According to HSE, orthorhombic SiCl2 in Pnma has a calculated smallest valence-to-conduction band separation at the same k-point of 2.85 eV.

According to HSE, rhombohedral GaGeTe in R-3m has a calculated smallest valence-to-conduction band separation at the same k-point of 0.75 eV and a bandgap calculated with spin–orbit coupling (SOC) of 0.66 eV.

At the r²SCAN level, orthorhombic LiAlSi2C3 in Cmc21 shows a calculated smallest valence-to-conduction band separation at the same k-point of 2.73 eV.

According to B3LYP, alpha-NaFeO2-type KBiSe2 has a calculated smallest valence-to-conduction band separation at the same k-point of 2.41 eV. In the lab, KBiSe2 (alloy, Fm-3m) shows a band gap of 0.84 eV (diffuse reflectance).

According to HSE, Rb2CeTeO6 in Fm-3m has a calculated smallest valence-to-conduction band separation at the same k-point of 3.29 eV, a bandgap calculated with spin–orbit coupling (SOC) of 3.07 eV and a calculated lowest direct energy gap with spin–orbit effects of 3.18 eV.

According to HSE, trirutile Al2TeO6 has a calculated smallest valence-to-conduction band separation at the same k-point of 4.23 eV and a bandgap calculated with spin–orbit coupling (SOC) of 4.24 eV.

According to HSE, rhombohedral Sn2SeS3 in R-3m has a calculated smallest valence-to-conduction band separation at the same k-point of 1.63 eV, a bandgap calculated with spin–orbit coupling (SOC) of 1.53 eV and a calculated lowest direct energy gap with spin–orbit effects of 1.53 eV.

At the HSE level, trigonal RbPbAs (rubidium lead arsenide) in P3m1 shows a calculated smallest valence-to-conduction band separation at the same k-point of 0.86 eV, a bandgap calculated with spin–orbit coupling (SOC) of 0.43 eV and a calculated lowest direct energy gap with spin–orbit effects of 0.49 eV.